Simulation summary

We ran DFT-PBEsol on CdSr2Se2F2 (P-4m2) and found that its formation enthalpy is -2.4 eV per atom. We ran r²SCAN+D3(BJ) on C12H12N2Te2 (P-1) (remark: doubtful: the cell isn't fully relaxed) and found that its formation enthalpy is 0.0 eV per atom. When SrInP (P4/nmm) is calculated with r²SCAN+rVV10, the formation enthalpy is -0.9 eV per atom. When α-calcium chromite is calculated with r²SCAN+U, the formation enthalpy is -2.7 eV per atom. In the lab, CaCr2O4 (Pnma) shows a formation enthalpy of -1830 kJ/mol (298 K, thermochemical tables). We ran PET-OMAD-S (machine-learned potential) on Al5Sr (F-43m) and found that its formation enthalpy is 0.0 eV per atom. We ran DFT (r2SCAN) on Sn2Na3 (R-3m) and found that its formation enthalpy is -0.2 eV per atom. We ran DFT (r2SCAN) on Fe2ThSi2 (I4/mmm) and found that its formation enthalpy is -0.5 eV per atom. When RhRu3Ti4 (Pmmm) is calculated with DFT (r2SCAN), the formation enthalpy is -0.8 eV per atom.